- CsCl-type AgCd: PBEsol near-Fermi-level density of states (DOS, window half-width ≈ 0.2 eV) 0.250 states/eV per atom, average Fermi velocity 14.61 10⁵ m/s, Hill-averaged shear modulus GH 21.25 GPa, VRH Young's modulus 59.46 GPa, C11 101.8 GPa, C12 96.44 GPa
- A15 SiV₃ [Pm3̄n, #223]: PBE near-Fermi-level density of states (DOS, window half-width ≈ 0.2 eV) 1.515 states/eV per atom
- Pd: r2SCAN near-Fermi-level density of states (DOS, window half-width ≈ 0.2 eV) 2.044 states/eV per atom, average Fermi velocity 2.925 10⁵ m/s, Hill-averaged shear modulus GH 39.93 GPa, VRH Young's modulus 111.7 GPa, C11 212.2 GPa, C12 171.2 GPa [measured: shear modulus 46.1 GPa (fcc), Young's modulus 124 GPa (in tension), C11 227.1 GPa (single crystal, 300 K), C12 177.1 GPa (single crystal, 293 K, ultrasonic)]
- yuanjiangite (AuSn), biaxial ε∥ = -0.8%, (112̄0) plane: PBE near-Fermi-level density of states (DOS, window half-width ≈ 0.2 eV) 0.325 states/eV per atom, average Fermi velocity 11.47 10⁵ m/s, elastic strain energy 0.861 meV atom⁻¹, direction-averaged in-plane stress σip (positive for tension) -0.816 GPa
- B1 CdTe: revTPSS near-Fermi-level density of states (DOS, window half-width ≈ 0.2 eV) 0.387 states/eV per atom, average Fermi velocity 5.446 10⁵ m/s
- BeSiTa [P6₃/mmc, #194], fixed BeHfSi cell: PBEsol near-Fermi-level density of states (DOS, window half-width ≈ 0.2 eV) 0.358 states/eV per atom
- B2 AgSc [Pm3̄m, #221]: PBE near-Fermi-level density of states (DOS, window half-width ≈ 0.2 eV) 0.871 states/eV per atom, average Fermi velocity 4.291 10⁵ m/s
- Al₄CoTa [R3̄m, #166]: PBEsol near-Fermi-level density of states (DOS, window half-width ≈ 0.2 eV) 0.653 states/eV per atom
- rock-salt CHf, biaxial ε∥ = -1%, (110) plane: r2SCAN near-Fermi-level density of states (DOS, window half-width ≈ 0.2 eV) 0.124 states/eV per atom, isotropically averaged Drude plasma energy 3.650 eV, orientation-averaged ρλ product 28.33 10⁻¹⁶ Ω m², elastic strain energy 4.492 meV atom⁻¹, direction-averaged in-plane stress σip (positive for tension) -5.870 GPa
- AgMgSb [F4̄3m, #216], under 1.5 GPa pressure: r2SCAN near-Fermi-level density of states (DOS, window half-width ≈ 0.2 eV) 0.110 states/eV per atom
- MoReS₂Se₂ [P6̄m2, #187]: r2SCAN near-Fermi-level density of states (DOS, window half-width ≈ 0.2 eV) 0.332 states/eV per atom, spin polarisation of the electronic states near the Fermi level 59.81 %, maximum local spin moment 0.621 μ_B
- AsIn₂N [P4̄m2, #115]: WC (remark: doubtful) near-Fermi-level density of states (DOS, window half-width ≈ 0.2 eV) 0.138 states/eV per atom
- Ge₂LaPd₂ [I4/mmm, #139], uniaxial strain ∥ [001]: -1.5%: LDA near-Fermi-level density of states (DOS, window half-width ≈ 0.2 eV) 0.549 states/eV per atom
- CuAl [Pm-3m]: PBE near-Fermi-level density of states (DOS, window half-width ≈ 0.2 eV) 0.341 states/eV per atom, average Fermi velocity 8.520 10⁵ m/s
- AlB2-type ZrB2 [P6/mmm], -2.4% biaxial strain in the (11-20) plane, other dimensions held: PBE near-Fermi-level density of states (DOS, window half-width ≈ 0.2 eV) 0.100 states/eV per atom, elastic strain energy 25.34 meV atom⁻¹, direction-averaged in-plane stress σip (positive for tension) -16.78 GPa
- perovskite AlCTi₃, biaxial ε∥ = -1.5%, (001) plane: optB88-vdW near-Fermi-level density of states (DOS, window half-width ≈ 0.2 eV) 0.603 states/eV per atom
- AlB2-type B₂Mo: r2SCAN near-Fermi-level density of states (DOS, window half-width ≈ 0.2 eV) 0.470 states/eV per atom, average Fermi velocity 6.771 10⁵ m/s
- Ga₂PSb [P3m1, #156]: PBE near-Fermi-level density of states (DOS, window half-width ≈ 0.2 eV) 0.056 states/eV per atom
- AlPPt₅ [P4/mmm, #123], fixed Pt₅InP cell: PBEsol near-Fermi-level density of states (DOS, window half-width ≈ 0.2 eV) 0.168 states/eV per atom
- rock-salt LaTe: PBE+D3(BJ) near-Fermi-level density of states (DOS, window half-width ≈ 0.2 eV) 0.682 states/eV per atom, average Fermi velocity 6.524 10⁵ m/s
- delta-Al3Ni2 [P-3m1]: PBEsol near-Fermi-level density of states (DOS, window half-width ≈ 0.2 eV) 0.266 states/eV per atom, Hill-averaged shear modulus GH 92.21 GPa, VRH Young's modulus 227.6 GPa, C11 256.8 GPa, C12 93.70 GPa, C13 70.93 GPa [measured: Young's modulus 229 GPa (nanoindentation)]
- Ge₂MoZr [R3̄m, #166], fixed ZrTaGe₂ cell: PBE near-Fermi-level density of states (DOS, window half-width ≈ 0.2 eV) 0.740 states/eV per atom, average Fermi velocity 2.833 10⁵ m/s
- AgTi [P3̄m1, #164]: LDA near-Fermi-level density of states (DOS, window half-width ≈ 0.2 eV) 0.847 states/eV per atom, average Fermi velocity 2.522 10⁵ m/s
- LaAl2Ge2 [P-3m1]: WC near-Fermi-level density of states (DOS, window half-width ≈ 0.2 eV) 0.379 states/eV per atom